Li6SiAs (R-3m)
functional: a learned potential, which relaxed it where DFT didn't
MLIP equilibrium volume V0: 14.26 Å3/atom
formation energy ΔEf predicted by a machine-learned interatomic potential (MLIP) for its own relaxed structure: -0.492 eV atom⁻¹
energy relative to competing phases after MLIP-only relaxation: 57 meV/atom

Cu2WO4 (I4_1/amd)
functional: PBE
calculated lowest direct bandgap: 2.03 eV
observed: Cu2WO4 (P1): band gap = 1.97 eV (powder, diffuse reflectance)

Ge3Si3N8 (Imm2)
functional: PBEsol
a-axis lattice constant: 5.636 Å
b lattice parameter: 5.660 Å
lattice parameter c: 7.992 Å

TiGeO4 (Cmmm), (010) surface plane, 6.5 Å thick
functional: PBE
avg. NN distance rNN: 1.857 Å
slab thickness between the outermost nuclei: 6.019 Å
shortest interatomic distance d_min: 1.804 Å

Sr2BeF6 (C2/c), temperature: 300
functional: Boltzmann equation in PET-MAD, on a structure that the potential relaxed and DFT didn't
average lattice thermal conductivity at room temperature from the Boltzmann transport equation with a machine-learned potential: 1.99 W/mK
lattice thermal conductivity along the most conductive direction at room temperature from the Boltzmann transport equation with a machine-learned potential: 2.35 W/mK
κL along the lowest-κ direction at room temperature (MLIP, BTE): 1.55 W/mK
lattice thermal conductivity anisotropy ratio κ_max/κ_min at room temperature (BTE, machine-learned potential): 1.51
average isotopically pure lattice thermal conductivity at room temperature (BTE, machine-learning potential): 1.99 W/mK
mean frequency-normalised phonon linewidth at room temperature from MLIP-based Boltzmann transport: 3.6 %

Sr2SiSe4 (Pnma)
functional: HSEsol
enthalpy of formation: -1.54 eV atom⁻¹

platinum(II) iodide (PtI2) (C2/m)
functional: r2SCAN+D4
mass per unit volume: 7.14 g/cm³
energy relative to competing phases: 48 meV/atom
observed: PtI2 (P21/c): density = 7.65 g/cm³

Li3LuO3 (R-3)
functional: HSEsol
net magnetization: 0.00 μB/atom

Y3CrAl3Ge2 (P-62m)
functional: PBE
mass per unit volume: 5.02 g/cm³
energy relative to competing phases: 11 meV/atom
atomization energy per atom: 4.43 eV atom⁻¹
density of states at the Fermi energy: 0.31 per eV per atom

orthorhombic calcium hafnate (Pnma)
functional: GW (G0W0@r2SCAN)
calculated electronic band gap: 6.88 eV

Bi2Ni5O12 (C2/m)
functional: r2SCAN+rVV10
largest atom-resolved magnetic moment: 1.55 μ_B
energetic preference for ferromagnetism over the lowest-lying alternative ordering: -3 meV per magnetic atom

RbBe2F5 (R3)
functional: r2SCAN
cell volume per atom: 14.1 Å3/atom
observed: RbBe2F5 (P1): volume = 14.31 Å³/atom (diffraction)